{"compound": "Al4GeO8", "space_group": "C2/m", "method": "DFT (r2SCAN)", "mean atomic volume [Å^3/atom]": 10}
{"compound": "orthorhombic Ir2Rh3W", "space_group": "Pmmn", "method": "DFT (r2SCAN)", "mean atomic volume [Å^3/atom]": 14}
{"compound": "Mo2Se5", "space_group": "P1", "method": "r2SCAN+rVV10", "mean atomic volume [Å^3/atom]": 24}
{"compound": "tetragonal Nb6PbTaZr2", "space_group": "P4/mmm", "system": "non-spin-polarized", "method": "DFT (r2SCAN)", "mean atomic volume [Å^3/atom]": 20}
{"compound": "triclinic C9H12N8", "space_group": "P-1", "method": "r2SCAN+rVV10", "mean atomic volume [Å^3/atom]": 9}
{"compound": "hexagonal LaY3", "space_group": "P-6m2", "method": "DFT (r2SCAN)", "mean atomic volume [Å^3/atom]": 35}
{"compound": "monoclinic BrFrI2Rb2", "space_group": "Cm", "method": "DFT-PBEsol", "mean atomic volume [Å^3/atom]": 49}
{"compound": "orthorhombic BaSr2Zn4", "space_group": "Immm", "method": "PET-OMat-S (machine-learned potential)", "mean atomic volume [Å^3/atom]": 31}
{"compound": "monoclinic K3LaP2S8", "space_group": "P21/c", "method": "r2SCAN+rVV10", "mean atomic volume [Å^3/atom]": 26, "observed": "volume 26.36 Å³/atom (168 K, diffraction)"}
{"compound": "cubic DyGa3", "space_group": "Pm-3m", "method": "DFT (r2SCAN)", "mean atomic volume [Å^3/atom]": 19, "observed": "volume 19.48 Å³/atom (diffraction)"}
{"compound": "tetragonal AgGe4Te5", "space_group": "I4/mmm", "method": "DFT (r2SCAN)", "mean atomic volume [Å^3/atom]": 26}
{"compound": "triclinic As3Tc2", "space_group": "P-1", "method": "DFT (r2SCAN)", "mean atomic volume [Å^3/atom]": 17, "observed": "volume 16.36 Å³/atom (diffraction)"}
{"compound": "BaAg2In2", "space_group": "I4/mmm", "method": "DFT (r2SCAN)", "mean atomic volume [Å^3/atom]": 27}
{"compound": "monoclinic F5NaRbSc", "space_group": "C2/c", "method": "DFT (r2SCAN)", "mean atomic volume [Å^3/atom]": 17}
{"compound": "trigonal Ba2C6N", "space_group": "P-3m1", "method": "DFT (r2SCAN)", "mean atomic volume [Å^3/atom]": 15}
{"compound": "orthorhombic Pd5Sn", "space_group": "Cmmm", "method": "SevenNet-l3i5 (machine-learned potential)", "mean atomic volume [Å^3/atom]": 16}